Calculated properties

[r²SCAN+rVV10] FePdSnGeS4 (P-1): largest atomic moment = 3.31 μB, magnetisation = 0.00 T, size of the spin polarisation at Fermi level = 0.00 %, lead of parallel spins over the best other order = -22 meV per magnetic atom
[r2SCAN meta-GGA] cesium ruthenium oxide CsRuO2 (Cmcm): largest atomic moment = 1.59 μB, magnetisation = 0.00 T, lead of parallel spins over the best other order = -172 meV per magnetic atom
[r2SCAN meta-GGA] cobalt titanium selenide CoTiSe (R3m) (remark: the magnetic order is undecided): largest atomic moment = 0.52 μB, magnetisation = 0.00 T, size of the spin polarisation at Fermi level = 0.00 %, lead of parallel spins over the best other order = -2 meV per magnetic atom
[r2SCAN meta-GGA] Ba5NiO2 (P-1) (remark: the magnetic order is undecided): largest atomic moment = 0.70 μB, magnetisation = 0.00 T, size of the spin polarisation at Fermi level = 46 %
[r2SCAN meta-GGA] CoPd5CuGaS2 (I-4m2) (remark: the magnetic order is undecided): largest atomic moment = 1.90 μB, magnetisation = 0.19 T, size of the spin polarisation at Fermi level = 11 %, lead of parallel spins over the best other order = 9 meV per magnetic atom
[r2SCAN meta-GGA] Gd6Y6Mg3Al10Si6O48 (R-3) (remark: the magnetic order is undecided): largest atomic moment = 6.83 μB, magnetisation = 0.00 T, lead of parallel spins over the best other order = 0.0 meV per magnetic atom
[r²SCAN+U] KCoO2 (Pna21): largest atomic moment = 2.71 μB, magnetisation = 0.00 T, lead of parallel spins over the best other order = -244 meV per magnetic atom
[r2SCAN meta-GGA] MnNi4Al6 intermetallic (Immm): largest atomic moment = 2.59 μB, magnetisation = 0.00 T, size of the spin polarisation at Fermi level = 0.00 %, lead of parallel spins over the best other order = -61 meV per magnetic atom
[r2SCAN meta-GGA] barium cobalt sulfide Ba4CoS5 (Pnma): largest atomic moment = 2.29 μB, magnetisation = 0.00 T, lead of parallel spins over the best other order = -29 meV per magnetic atom
[r²SCAN+U] CoGaNbO6 (P2/c): largest atomic moment = 1.03 μB, magnetisation = 0.00 T, lead of parallel spins over the best other order = -17 meV per magnetic atom
[r2SCAN meta-GGA] Cs2IrOCl5 (Cmcm): largest atomic moment = 0.79 μB, magnetisation = 0.00 T, lead of parallel spins over the best other order = -3 meV per magnetic atom
[r²SCAN+rVV10] ScGe3As5 (P3m1) (remark: the magnetic order is undecided): largest atomic moment = 0.06 μB, magnetisation = 0.00 T, size of the spin polarisation at Fermi level = 1 %
[r2SCAN meta-GGA] silver zinc oxide Ag2Zn2O5 (C2): largest atomic moment = 0.57 μB, magnetisation = 0.00 T, size of the spin polarisation at Fermi level = 0.00 %
[r²SCAN+U] scheelite-type TbCrO4 (remark: 4f moments left out; the magnetic order is undecided): largest atomic moment = 0.80 μB, magnetisation = 0.00 T, lead of parallel spins over the best other order = 0.0 meV per magnetic atom [observed: ordered moment = 8.97 μB (for Tb, 2 K, neutron powder diffraction)]
[r2SCAN meta-GGA] ZrMnFe4 intermetallic (F-43m): largest atomic moment = 3.71 μB, magnetisation = 1.70 T, size of the spin polarisation at Fermi level = 60 %, lead of parallel spins over the best other order = 130 meV per magnetic atom
[r2SCAN meta-GGA] LiNi5Sn3 intermetallic (P6322) (remark: the magnetic order is undecided): largest atomic moment = 0.20 μB, magnetisation = 0.02 T, size of the spin polarisation at Fermi level = 6 %, lead of parallel spins over the best other order = 0.0 meV per magnetic atom
[r2SCAN meta-GGA] Ni7Pd (Fm-3m): largest atomic moment = 0.88 μB, magnetisation = 0.73 T, size of the spin polarisation at Fermi level = 77 %, lead of parallel spins over the best other order = 66 meV per magnetic atom
[r2SCAN meta-GGA] molybdenum cobalt silicide MoCoSi (Pnma): largest atomic moment = 0.66 μB, magnetisation = 0.28 T, size of the spin polarisation at Fermi level = 34 %, lead of parallel spins over the best other order = 7 meV per magnetic atom
[r2SCAN meta-GGA] cobalt iron sulfide CoFeS4 (P21/c): largest atomic moment = 1.10 μB, magnetisation = 0.14 T, size of the spin polarisation at Fermi level = 100 %, lead of parallel spins over the best other order = 18 meV per magnetic atom
[r2SCAN meta-GGA] Na2La2Mn2AlO10 (I4/mmm) (remark: the magnetic order is undecided): largest atomic moment = 2.25 μB, magnetisation = 0.36 T, size of the spin polarisation at Fermi level = 31 %, lead of parallel spins over the best other order = 0.0 meV per magnetic atom
[r2SCAN meta-GGA] orthorhombic Gd2TiO5 (remark: the magnetic order is undecided): largest atomic moment = 6.87 μB, magnetisation = 0.00 T, lead of parallel spins over the best other order = -3 meV per magnetic atom
[r2SCAN meta-GGA] Sr2C (P4/mmm): largest atomic moment = 0.05 μB, magnetisation = 0.06 T, size of the spin polarisation at Fermi level = 10 %
[r2SCAN meta-GGA] titanium bismuth nitride Ti3BiN (Pm-3m): largest atomic moment = 0.65 μB, magnetisation = 0.50 T, size of the spin polarisation at Fermi level = 9 %, lead of parallel spins over the best other order = 15 meV per magnetic atom
[r2SCAN meta-GGA] strontium tungsten telluride Sr3WTe5 (I4/mcm): largest atomic moment = 1.11 μB, magnetisation = 0.00 T, size of the spin polarisation at Fermi level = 0.00 %, lead of parallel spins over the best other order = -6 meV per magnetic atom
[r²SCAN+U] rhombohedral BiFeO3 (R3c): largest atomic moment = 3.89 μB, magnetisation = 0.00 T, lead of parallel spins over the best other order = -210 meV per magnetic atom [observed: ordered moment = 3.8 μB (for Fe, approximate); BiFeO3 (R3c): saturation magnetisation = 0.03213 T (298 K, weak ferromagnetism of thin film, fields up to 10 kOe, VSM)]